Simulation summary

According to r2SCAN+rVV10, BaNbS3 in P63/mmc has an optical transmission window width above the lowest-energy plasmon of 0.53 eV, a width of the energy window where the principal components of Re ε differ in sign of 0.37 eV, a C* value in CIELAB colour space of 8, a CIELAB lightness of 64, an a* (redness/greenness) of -3 and a b* of 7.

At the r2SCAN level, Sr2CrWO6 in I4/mmm shows a mass density of 7.00 g cm⁻³, an E_coh per atom of 6.02 eV atom⁻¹ and a density of states at the Fermi level of 0.19 per eV per atom.

According to PBE, gamma-VH2 has a volume per atom of 6.2 Å^3/atom. Measurements on it find a volume of 6.49 Å³/atom (diffraction).

According to r2SCAN, B2 MgLa (-1% [001] uniaxial strain) has an electron-phonon resistivity at 300 K of 60.7 μΩ cm.

At the PBE level, Ta5ReRu2Os2 intermetallic in R-3m, no. 166 (spin-unpolarized) shows a bulk elastic modulus of 264 GPa.

At the r2SCAN level, lithium platinum hydride (Li2PtH6) in Fm-3m, no. 225 shows a mass density of 4.76 g cm⁻³, a signed distance to the hull of all other phases (positive above) of -52 meV/atom and an E_coh per atom of 2.96 eV atom⁻¹.

According to HSE06, ilmenite-type CdSnO3 has a formation enthalpy of -1.46 eV atom⁻¹.

At the r2SCAN level, RbKMg2F6 in Fm-3m shows a mass density of 3.68 g cm⁻³, a signed distance to the hull of all other phases (positive above) of 3 meV/atom and an E_coh per atom of 4.58 eV atom⁻¹.